cubic CsPbF₃, uniaxial strain ε = +0.5% along [001]
functional: PBEsol
minimum optical phonon frequency ω_min at the Γ point (imaginary modes negative): -74.09 cm^-1

γ-GaSe, sheet, 1 monolayer
functional: PET-OMat-S+D3(BJ) (machine-learned potential)
cleaving energy: 0.30 J m-2

ScAgSe₂ (#164), (0001) in-plane biaxial strain of +1.5%
functional: PBEsol
strain perpendicular to the (0001) plane: -1.342 %

TiReSi₄ (#65)
functional: r2SCAN
mass density: 7.22 g cm⁻³
energy relative to competing phases: 57 meV/atom
atomization energy per atom: 5.56 eV/atom
DOS(EF): 0.31 per eV per atom

HfCu₂Zn (#225), (311) surface
functional: r2SCAN+rVV10
E_surf: 2.27 J m-2

calcite-type ZnCO₃
functional: PBE+D3
mean atomic volume: 9.6 Å^3/atom
lab value: volume 9.39 Å³/atom (diffraction)

Li2Ca3S4 (R-3m), Na on Ca's site
functional: the study of a defect (r2SCAN, against HSE06's band edges, with one trapped carrier's self-interaction removed)
formation energy of the defect with the Fermi level at mid-gap, under growth conditions that favour it: -0.41 eV

CaBe₂P₂ (#164)
functional: HSE06
theoretical energy gap: 1.38 eV

Sc₂SnC MAX phase
functional: r2SCAN+rVV10
theoretical energy gap: 0.00 eV

Rb₂CuCrCl₆ (#225)
functional: PBE
net spin moment: 0.00 μB/atom

LaTe (#194)
functional: PBEsol
near-Fermi-level density of states (DOS, window half-width ≈ 0.2 eV): 0.747 states/eV per atom
direction-averaged ωp: 3.028 eV
free-carrier plasma energy in the ab plane: 2.623 eV
bare c-axis plasma frequency ωp,c: 3.708 eV
product of resistivity and electron mean free path, averaged over directions: 22.91 10⁻¹⁶ Ω m²
basal-plane ρλ: 32.84 10⁻¹⁶ Ω m²

B6P (R-3m), +2.4% biaxial strain in the (0001) plane
functional: vdW-DF-C09
remark: doubtful
harmonic mean of the directional hole effective masses: 0.723 mₑ

layer of Ga₂₅In₁₁N₃₆ 10 nm thick containing calcium impurities
functional: VASP (PBE+U)
defect level position above Ev: 0.4759 eV
log10 SRH carrier lifetime: -3.90 s
decimal logarithm of the internal quantum efficiency at 10 amperes per square centimetre: 1.92 %

La₂SnTe₃ (#137)
functional: PBEsol, at 300 K with vibrations
finite-temperature volume V at 300 K (DFT-PBEsol, vibrations included): 30.85 Å^3/atom

MgSO₄·H₂O (#15)
functional: r2SCAN
modulus of elasticity in shear: 33 GPa
Young's modulus (Y): 83 GPa

Cd₅Zr₂S₄Cl₁₀ (#3)
functional: HSE06+D3
net spin moment: 0.00 μB/atom